Formula & Space group & Case & Method & Remark & Result & measured \\
\hline
Co2CrAsO6 & R3 & - & r2SCAN+U & - & density 5.69 g/cm³ & - \\
YMnSbO & P4/nmm & - & r2SCAN+rVV10 & - & magnetic moment 0.00 μB per atom & - \\
scandium barium tin oxide (Sc$_2$BaSnO$_6$) & R3 & - & MACE-MPA-0 (machine-learned potential) & - & volume 13.9 Å³ per atom & - \\
OsO2 & P42/mnm & - & PBEsol & - & lowest optical phonon at the zone centre (negative if imaginary) 153.6 cm⁻¹; resistivity from phonons at 300 K (in the basal plane) 28.93 μΩ cm; resistivity from phonons at 300 K (along c) 33.59 μΩ cm; electron-phonon coupling constant λ 0.520; electrons' mean free path at 300 K 6.683 nm & resistivity 30.7 μΩ cm (295 K), resistivity 60 μΩ cm (single crystal, 300 K, approximate value) \\
sodium iron sulfide (Na$_2$FeS$_2$) & Ibam & - & r²SCAN & - & density 2.71 g/cm³; energy above competing phases -4 meV/atom; cohesive energy 3.60 eV/atom & - \\
LiSr2PdH5 & Pmmm & - & r²SCAN & - & volume 12.5 Å³ per atom & - \\
mercury(II) molybdate & Pmn2$_1$ & - & r²SCAN & - & magnetic moment 0.00 μB per atom & - \\
K$_4$I$_3$Br & Pm$\bar{3}$m & - & PBEsol & - & transverse speed of sound in a polycrystal 1.446 km/s; elastic Debye temperature 138.7 K & - \\
lanthanum manganese tin fluoride (LaMnSnF) & P4/nmm & - & r2SCAN+rVV10 & - & magnetic moment 0.00 μB per atom & - \\
hcp elemental silver & - & ε$_{biax}$ = -0.5% in the (0001) plane & PBE & - & volume 17.8 Å³ per atom & unstrained Ag (P63/mmc): volume 17.81 Å³/atom (diffraction) \\
Zr$_2$AlN MAX phase & - & - & PBE & - & volume 16.5 Å³ per atom & - \\
calcium cobalt oxide (Ca$_7$Co$_3$O$_{10}$) & P1 & - & r2SCAN+U & - & formation energy -2.62 eV per atom & - \\
rubidium cadmium scandium selenide (RbCdScSe$_3$) & Cmcm & - & HSE06 & - & calculated least direct gap 2.70 eV & - \\
TlTaS3 & Pnma & - & r2SCAN+rVV10 & - & density 6.23 g/cm³; energy above competing phases 47 meV/atom; cohesive energy 4.90 eV/atom & - \\
strontium dichromate & Cmme & NM calculation & r²SCAN & - & density 3.12 g/cm³; cohesive energy 5.05 eV/atom & - \\
Sr3SnTe4 & Pm-3m & - & r²SCAN & doubtful: the cell and its end members may not have kept one structure & energy of mixing from SnTe and SrTe in the Fm-3m structure 30.02 meV/atom & - \\